formula; space group; case; theory; result; experimental value
triclinic Hf3O12SnSr4; P-1; -; r²SCAN shifted to the HSE06 gap; "onset of direct absorption at 1 per μm 6.11 eV; calculated onset above band gap 0.18 eV; onset of direct absorption at 10 per μm 6.56 eV; direct absorption at 589 nm 0.00 per μm; efficiency of an ideal solar cell 0.5 μm thick by direct absorption 0.0 %"; -
tetragonal O9Sr2Ta5; P4/mmm; -; r²SCAN; "daylight through a 10 nm film 57 %; width of hyperbolic range 0.62 eV; mean interband ε2 from 800 to 2500 nm 7.0"; -
tetragonal barium peroxide; -; conduction-band electrons; r²SCAN with spin–orbit coupling; "Seebeck coefficient at 900 K (doping 1e+18 per cm³) -584 μV/K; Seebeck coefficient at 900 K (doping 1e+19 per cm³) -386 μV/K; Seebeck coefficient at 900 K (doping 1e+20 per cm³) -197 μV/K"; -
rhombohedral CeCs2O12W3; R-3m; -; r²SCAN; "mean Bader basin volume (Cs) 38.1 Å³; mean Bader basin volume (Ce) 15.8 Å³; mean Bader basin volume (W) 8.6 Å³; mean Bader basin volume (O) 15.1 Å³"; -
monoclinic Ag2CdGeSe2Te2; C2; -; r²SCAN; formation energy -0.28 eV/atom; -
tetragonal BaMg2Pt2; I4/mmm; (101) surface plane, top layer Ba, then Mg; r²SCAN; work function 2.04 eV; -
trigonal AuCNTi3; P-3m1; -; r²SCAN; bulk modulus 201 GPa; -
cubic Ca6HfO8; Fm-3m; -; r²SCAN; "shear modulus 74 GPa; Young's modulus 181 GPa"; -
monoclinic AuHI2K4; P2/m; -; r²SCAN+rVV10; "field gradient Vzz (H) -0.013 ×10²¹ V/m²; quadrupole coupling size (H) 0.0009 MHz; highest NQR line (H) 0.0007 MHz"; -
trigonal Cu2GdInO4; P-3m1; -; r²SCAN shifted to the HSE06 gap; "refractive index at long wavelengths 2.12; electronic permittivity 4.51; refractive index at 589 nm 2.24; birefringence at long wavelengths 0.147; birefringence at 589 nm 0.210; onset of direct absorption at 1 per μm 2.56 eV"; -
tetragonal Al3Fe4; I4/mmm; -; PBEsol+DMFT; "largest lasting moment of a d shell in the paramagnet 1.551 μB; largest instantaneous moment of a d shell 2.204 μB; mass enhancement of the quasiparticles 3.683"; -
monoclinic AgCrCuF6; C2/c; -; r²SCAN+U; bulk modulus 51 GPa; -
monoclinic magnesium oxide (MgO); Cm; -; PBEsol; "lattice constant a 5.635 Å; lattice constant b 3.253 Å; lattice constant c 10.57 Å; density 2.807 g/cm³; mean distance to the nearest neighbour 1.977 Å; mean distance from Mg to its 4 nearest neighbours 1.979 Å"; MgO (Fm-3m): density 3.58 g/cm³ (Irtran 5)
cubic zinc sulfide (110)/tetragonal magnesium hydride (100) junction; -; -; r²SCAN+rVV10; "work of separation 0.804 J/m²; shortest distance across 1.64 Å; interface dipole 0.783 eV"; -
tetragonal AlNiSc2; P4/mmm; -; r²SCAN; "mean Bader charge (Sc) 1.41 e; mean Bader charge (Ni) -1.64 e; mean Bader charge (Al) -1.19 e"; -
orthorhombic Ge4Hf2Ni4Sc; Immm; -; r²SCAN; "nearest neighbours (Ni–Ge) 2.38 Å; nearest neighbours (Sc–Ge) 2.74 Å; nearest neighbours (Hf–Ni) 2.81 Å"; -
monoclinic Ag3Au2Bi2; C2/m; -; r²SCAN; "nearest neighbours (Ag–Au) 2.81 Å; nearest neighbours (Au–Bi) 3.00 Å"; -
GaSnSb; P-3m1; -3% uniaxial strain along [1-100]; MACE-MPA-0 (machine-learned potential); "energy relative to the unstrained cell 4.033 meV/atom; uniaxial stress, positive in tension -1.336 GPa"; -
monoclinic Al2Cl2STe; Cm; -; r²SCAN+rVV10; mean electron effective mass 0.49 m_e; -
tetragonal As4Cd2SiSn; I-4; Co substituting for Sn (Co_Sn), optimal growth conditions for forming the defect; r²SCAN+rVV10 with HSE06 band edges; "formation energy with Fermi level at valence band top (charge +2) 2.41 eV; formation energy with Fermi level at valence band top (charge +1) 1.99 eV; formation energy with Fermi level at valence band top (charge 0) 2.08 eV; formation energy with Fermi level at valence band top (charge -1) 2.43 eV; formation energy with Fermi level at valence band top (charge -2) 3.11 eV; formation energy with Fermi level at valence band top (charge -3) 4.96 eV"; -
cubic F6O2Zn5; P4_332; ion: Mn2+; a hybrid's calculation of manganese's light (HSE06 ΔSCF on r²SCAN+U's structure, scaled to measurement); energy of Mn²⁺'s emission 2.42 eV; -
trigonal CDy2F2; P-3m1; -; r²SCAN; "hole mass (in the ab plane) 1.6 m_e; hole mass (along c) 15 m_e"; -
monoclinic Ga2Mg2N4Sr; Cm; conduction-band electrons; HSE06 with spin–orbit coupling; "Seebeck coefficient at 600 K (doping 1e+18 per cm³) -395 μV/K; Seebeck coefficient at 600 K (doping 1e+19 per cm³) -206 μV/K; Seebeck coefficient at 600 K (doping 1e+20 per cm³) -67 μV/K"; -
trigonal magnesium hexafluorosilicate (MgSiF6); P-31c; -; r²SCAN with spin–orbit coupling; r2SCAN gap with the coupling 8.89 eV; -